- Zr2Cu2SnSiAs2 [P-4m2]: DFT (r2SCAN) atomic volume 17 Å3/atom
- Ba5Ru2O10 [C2221]: r2SCAN shifted to the HSE06 gap theoretical absorption onset relative to the band gap 0.12 eV, photon energy hν at the 10 per micron onset of direct absorption 2.86 eV, linear absorption coefficient (direct transitions, 589 nm) 0.00 per μm, ideal solar cell efficiency for a 0.5 μm thick absorber with direct absorption only 8.6 %
- Zr5Sb3Se [P63/mcm]: DFT (r2SCAN) density of states at the Fermi energy including spin-orbit interaction 0.61 per eV per atom
- Sr3Ga2As4 [C2/c]: r2SCAN + spin-orbit coupling thermoelectric power of the undoped crystal at 600 K 164 uV/K, thermoelectric power of the undoped crystal at 900 K 175 uV/K
- Ca2Nb3Ge4 [P21/c]: DFT (r2SCAN) electric field gradient Vzz at Ca 1.45 ×10²¹ V/m², (Vxx − Vyy)/Vzz at the Ca site 0.68, Ca quadrupolar coupling constant CQ (absolute value) 1.43 MHz, position of the highest-frequency peak in the calcium NQR spectrum 0.291 MHz
- Pd8Au2B [Imm2]: DFT (r2SCAN) absorptive part of the interband relative permittivity at 0.5 eV 112, absorptive part of the interband relative permittivity at 0.75 eV 55, absorptive part of the interband relative permittivity at 1 eV 39, absorptive part of the interband relative permittivity at 1.25 eV 30, absorptive part of the interband relative permittivity at 1.5 eV 25, absorptive part of the interband relative permittivity at 2 eV 19
- Zr6Ni2ON [C2/m]: DFT (r2SCAN) average DOS within approximately ±0.4 eV of the Fermi level 0.591 states/eV per atom, highest zone-center phonon frequency of the computed cell 494.7 cm^-1, formation energy referenced to the Cmcm phases of Zr3NiO and Zr3NiN -5.959 meV per atom
- K2ScIO6 [R-3m]: DFT (r2SCAN) electron effective mass m* 2.30 m_0
- scheelite CaWO4: BLYP (remark: without LO-TO splitting) highest optical phonon frequency at Γ 875 cm^-1; vs observed: highest zone-centre phonon 912 cm⁻¹ (scheelite, quoted from earlier observation)
- Th2Tl2Au2SeS5 [Amm2]: PBE0 photon energy at which the absorption coefficient reaches 10 μm⁻¹ 3.604 eV, spectral reflectance at 589 nm 24.09 %, real part of the complex refractive index at 589 nm 2.928, imaginary part of the refractive index at 589 nm 0.000, real part of the complex refractive index at 193 nm 2.406, imaginary part of the refractive index at 193 nm 2.138
- Sr11Ga4Sn3 [Fm-3m]: DFT (PBEsol) formation energy per atom -0.5 eV atom⁻¹
- Ta2Ru3In [P4/mmm]: DFT (PBEsol) lowest zone-center optical phonon frequency (negative if imaginary) 82.93 cm^-1
- delta-RbPbI3: r2SCAN+rVV10 shortest Pb–I distance 3.08 angstrom, shortest Rb–I distance 3.78 angstrom
- Rh3Pt8Cu2 [P-1]: DFT (r2SCAN) plasma energy 3.51 eV, Fermi velocity vF (rms) 2.21 ×10⁵ m/s, resistivity–mean free path product (ρλ) 9.92 ×10⁻¹⁶ Ω m², ωp,min 3.16 eV, largest intraband plasma frequency 3.81 eV, ρλ product along the best axis 8.79 ×10⁻¹⁶ Ω m²
- Ba3Sn2O7 [I4/mmm], N on O's site, site 8g at 0 0.5 0.1: r2SCAN with HSE06 band edges (+1/0) charge transition level above the VBM 1.24 eV, (+1/0) charge transition level below the CBM 2.30 eV, (0/-1) charge transition level above the VBM 2.33 eV, (0/-1) charge transition level below the CBM 1.21 eV
- AlTaSe3S [C2/m]: HSE06+D3(BJ) (remark: doubtful: it includes the strain energy of another functional's geometry) formation energy referenced to the P2/m phases of AlTaS4 and AlTaSe4 1.443 meV per atom